With DFT (r2SCAN), we obtain for monoclinic Hf-Zn-Ga compound Hf3Zn2Ga4 (space group #12) an energy above the convex hull of 48 meV atom⁻¹, a cohesion energy of 4.15 eV/atom, a N(E_F) of 0.20 per eV per atom, a band-structure Sommerfeld coefficient γ_band of 4.32 mJ/(mol K²), a ρ_calc of 10.45 g/cc and a ΔE_f with SOC of -0.438 eV/atom. Calculations on amorphous La66Zr34 oxide with r2SCAN+rVV10 (remark: a learned potential made the glass) yield a vibrational entropy S_vib at room temperature of 2.89 k_B per atom and a ZPE of 54.9 meV atom⁻¹. Calculations on tetragonal Mg2 Se1 Te1 (space group #122) with r2SCAN+rVV10 yield a heat capacity C_v at 50 K of 32.8 J/(mol K), a heat capacity C_v at 100 K of 60.0 J/(mol K), a heat capacity C_v at 200 K of 85.2 J/(mol K), a heat capacity C_v at 298 K of 92.4 J/(mol K), a heat capacity C_v at 600 K of 98.0 J/(mol K) and a heat capacity C_v at 1000 K of 99.2 J/(mol K). Calculations on Hf4RuZn3 (space group P4/mmm) with DFT (r2SCAN) yield an energy above the convex hull of 22 meV atom⁻¹, a cohesion energy of 4.90 eV/atom, a N(E_F) of 0.27 per eV per atom, a band-structure Sommerfeld coefficient γ_band of 5.12 mJ/(mol K²), a ρ_calc of 12.03 g/cc and a ΔE_f with SOC of -0.382 eV/atom. With r2SCAN, quasi-harmonic to first order, at constant pressure, with the electrons' part, if any, we obtain for monoclinic magnesium niobium oxide (Mg3Nb2O8) (space group #12) a C_P (r²SCAN, T = 300 K) of 242 J/(mol K). With PBEsol+DMFT, we obtain for RhGa (space group P213) (remark: doubtful: the average over energy may be far from the value at the Fermi level itself, and can even change the other way) a γ_el of 0.800 mJ/(mol K²). With DFT (r2SCAN), we obtain for orthorhombic barium niobium oxide (Ba2Nb2O7) (space group #36) a phonon contribution to the entropy (T = 50 K) of 26 J/(mol K), a phonon contribution to the entropy (T = 100 K) of 78 J/(mol K), a phonon contribution to the entropy (T = 200 K) of 177 J/(mol K), a phonon contribution to the entropy (T = 298 K) of 257 J/(mol K), a phonon contribution to the entropy (T = 600 K) of 426 J/(mol K) and a phonon contribution to the entropy (T = 1000 K) of 560 J/(mol K). Calculations on trigonal Ag-Ga-Al compound Ag4GaAl2 (space group #156) with DFT (r2SCAN) yield an energy above the convex hull of 41 meV atom⁻¹, a cohesion energy of 3.08 eV/atom, a N(E_F) of 0.27 per eV per atom, a band-structure Sommerfeld coefficient γ_band of 4.48 mJ/(mol K²) and a ρ_calc of 7.90 g/cc. With PBEsol+DMFT, we obtain for rock-salt NbC (+1% biaxial strain in the (110) plane) a γ_el of 1.872 mJ/(mol K²). Experimentally, NbC (Fm-3m) has a Sommerfeld coefficient of 3 mJ/(mol K²) (from the normal state's heat capacity, on a pressed powder). With PBEsol+DMFT, we obtain for cubic Sc-Zr-Co compound ScZrCo4 (space group #216) a γ_el of 21.048 mJ/(mol K²). With DFT (r2SCAN), we obtain for hexagonal Sr-La-Pd compound Sr2LaPd9 (space group #194) an energy above the convex hull of 4 meV atom⁻¹, a cohesion energy of 4.33 eV/atom, a N(E_F) of 0.53 per eV per atom, a band-structure Sommerfeld coefficient γ_band of 14.9 mJ/(mol K²) and a ρ_calc of 9.14 g/cc. Calculations on rhombohedral gallium aluminum telluride (GaAlTe3) (space group #155) with PET-OMAD-S (machine-learned potential) yield a minimum optical phonon frequency ω_min at the Γ point (imaginary modes negative) of 41.66 cm^-1, a linear CTE α_avg (300 K) of 13.11 10⁻⁶/K, a mean Gruneisen parameter ⟨γ⟩ (300 K) of 1.476, an isobaric heat capacity C_p at room temperature of 122.25 J/(mol K) and an entropy S at T = 298.15 K of 210.20 J/(mol K). With DFT (r2SCAN), we obtain for rock-salt ScN a mean atomic volume V_at (T = 300 K) of 11.50 Å3/atom, a density at room temperature of 4.26 g/cc, a static-lattice bulk modulus of 213 GPa, a 0 K bulk modulus of 208 GPa, a 300 K bulk modulus of 205 GPa and a C_p(300 K) of 38.2 J/(mol K). Experimentally, ScN (Fm-3m) has a volume of 10.94 Å³/atom (diffraction), a density of 4.2 g/cm³, a bulk modulus of 221 GPa (powder, synchrotron XRD in a diamond anvil cell to 53.9 GPa) and a heat capacity of 37.1 J/(mol K) (298.15 K). Calculations on a (101) film of Mg-Rh-Ag compound Mg3RhAg2 (about 9 Å thick (on the ordered crystal's own axes), with Au for the outermost Ag) with PBEsol+DMFT yield a γ_el of 5.916 mJ/(mol K²). With DFT (r2SCAN), we obtain for monoclinic C2 Cs1 Na2 O6 (space group #12) an energy above the convex hull of 55 meV atom⁻¹, a cohesion energy of 4.88 eV/atom, a N(E_F) of 0.42 per eV per atom, a band-structure Sommerfeld coefficient γ_band of 11.0 mJ/(mol K²) and a ρ_calc of 2.97 g/cc. Calculations on monoclinic strontium iron cobalt nitride (Sr4FeCo3N8) (space group #8) with PBEsol+DMFT yield a γ_el of 44.18 mJ/(mol K²). Calculations on tetragonal Ti-Fe-Co compound TiFe2Co5 (space group #139) with DFT (r2SCAN) yield an energy above the convex hull of 46 meV atom⁻¹, a cohesion energy of 4.87 eV/atom, a N(E_F) of 0.81 per eV per atom, a band-structure Sommerfeld coefficient γ_band of 15.20 mJ/(mol K²) and a ρ_calc of 8.03 g/cc. Calculations on monoclinic Cu1 P2 S6 (space group #15) with DFT (r2SCAN) yield an energy above the convex hull of 89 meV atom⁻¹, a cohesion energy of 3.32 eV/atom, a N(E_F) of 0.46 per eV per atom, a band-structure Sommerfeld coefficient γ_band of 9.81 mJ/(mol K²) and a ρ_calc of 2.75 g/cc. Calculations on monoclinic niobium iridium telluride (Nb2IrTe6) (space group #12) with r2SCAN+rVV10 yield an energy above the convex hull of 88 meV atom⁻¹, a cohesion energy of 4.43 eV/atom, a N(E_F) of 0.48 per eV per atom, a band-structure Sommerfeld coefficient γ_band of 10.17 mJ/(mol K²), a ρ_calc of 7.93 g/cc and a ΔE_f with SOC of -0.404 eV/atom. Calculations on tetragonal calcium plutonium selenide (Ca4PuSe5) (space group #139) with r2SCAN+rVV10 yield an energy above the convex hull of 18 meV atom⁻¹, a cohesion energy of 4.84 eV/atom, a N(E_F) of 0.16 per eV per atom, a band-structure Sommerfeld coefficient γ_band of 3.8 mJ/(mol K²), a ρ_calc of 5.14 g/cc and a ΔE_f with SOC of -2.209 eV/atom. Calculations on trigonal Pt-Ir-Co compound Pt3Ir2Co5 (space group #156) with PBEsol+DMFT yield a γ_el of 150.5 mJ/(mol K²). Calculations on Hf3Ti3In2 (space group Pmm2) with PBEsol+DMFT yield a γ_el of 17.728 mJ/(mol K²). With DFT (r2SCAN), we obtain for orthorhombic Ba1 O7 Si2 Zn2 (space group #63) a phonon contribution to the entropy (T = 50 K) of 24 J/(mol K), a phonon contribution to the entropy (T = 100 K) of 73 J/(mol K), a phonon contribution to the entropy (T = 200 K) of 166 J/(mol K), a phonon contribution to the entropy (T = 298 K) of 241 J/(mol K), a phonon contribution to the entropy (T = 600 K) of 410 J/(mol K) and a phonon contribution to the entropy (T = 1000 K) of 552 J/(mol K). With PBEsol+DMFT, we obtain for triclinic Se4 Te1 V1 (space group #2) a γ_el of 8.238 mJ/(mol K²).